First-principles data

formula  space group  system  method  result  experiment
beta-molybdenum monoboride  -  -  r²SCAN  bulk modulus 324 GPa  MoB (I41/amd): bulk modulus = 311 GPa (powder, angle-dispersive X-ray diffraction in a diamond anvil cell)
C$_{3}$HFTe$_{3}$  P2$_{1}$/c, No. 14  pressure: 4 GPa  rVV10  average DOS within approximately ±0.4 eV of the Fermi level 0.183 states/eV per atom  -